Calculated properties

According to GGA-PBEsol, KPaF6 (space group Fm-3m) has a volume of 26.6 Å³ per atom.

At the EAM (force field) level, W4Re (space group C2/m) shows a volume of 15.2 Å³ per atom.

At the r2SCAN+rVV10 level, S3Br (space group P-1) shows a volume of 26.0 Å³ per atom.

At the GGA-PBE level, rock-salt LaTe (space group Fm-3m) shows a volume of 34.4 Å³ per atom. In experiments on it, the volume is 33.11 Å³/atom (diffraction).

At the MACE-MPA-0 (machine-learned potential) level, LaAl2Ge2 (space group P-3m1) (-2% uniaxial strain along [0001]) shows a volume of 22.6 Å³ per atom. Experimentally, unstrained LaAl2Ge2 (P-3m1) has a volume of 22.43 Å³/atom (diffraction).

At the MACE-MPA-0 (machine-learned potential) level, rock-salt MgO (-1% (001) biaxial strain) shows a volume of 9.5 Å³ per atom. In experiments on unstrained MgO (Fm-3m), the volume is 9.35 Å³/atom (300 K, diffraction).

At the r2SCAN meta-GGA level, GdPtP (space group P-6m2) shows a volume of 19.4 Å³ per atom.

At the r2SCAN meta-GGA level, LiMoO2(AsO4) (space group Pna21) shows a volume of 14.1 Å³ per atom. Measurements on LiMoO2(AsO4) (P21) find a volume of 12.50 Å³/atom (298 K, diffraction).

At the PBE+D3 level, RbO2 (space group I4/mmm) shows a volume of 21.0 Å³ per atom. Experiment gives it a volume of 21.23 Å³/atom (diffraction).

According to HSE06+D3, Cd7In2Te10 (space group C2) has a volume of 33.5 Å³ per atom.

According to r2SCAN+rVV10, Ag2GaSe2I (space group Cc) has a volume of 25.7 Å³ per atom.

According to GGA-PBE, Be12C3N4 (space group R3) has a volume of 6.9 Å³ per atom.